We ran r2SCAN on Li2HF (space group No. 166) and found that its density is 1.75 g/cm³, its energy above competing phases is 16 meV/atom and its cohesive energy is 3.40 eV/atom.
When LiBH4 (space group No. 216) is calculated with r2SCAN+D4, the net magnetic moment is 0.00 μB/atom.
When fluorite-type AuIn2 is calculated with PBE+SOC, the density of states within about 0.2 eV of the Fermi level is 0.360 states/eV per atom and the mean Fermi velocity is 11.07 10⁵ m/s.
When L21 NbRu2Al (at p = 12 GPa) is calculated with LDA, the volume is 13.5 Å³/atom. When NbRu2Al (Fm-3m) at ambient pressure is measured, the volume is 14.43 Å³/atom (diffraction).
We ran PBEsol with the coupling to phonons on Ba3SrSn3Si (space group Amm2) and found that its Sommerfeld coefficient γ is 8.74 mJ/(mol K²).
We ran GLLB-SC on AlBAs2 (space group No. 156) and found that its hole mass (harmonic mean over directions) is 0.270 m_e.
We ran PET-OMat, quasi-harmonic to first order, on a structure that the potential relaxed and DFT didn't on yttrium ruthenium silicide (YRu2Si2) (space group No. 139) and found that its thermal expansion along c at 300 K by a learned potential is 11.2 10⁻⁶/K.
We ran HSE06 on LuBiO2Cl2 (space group No. 11) and found that its theoretical band gap is 5.02 eV.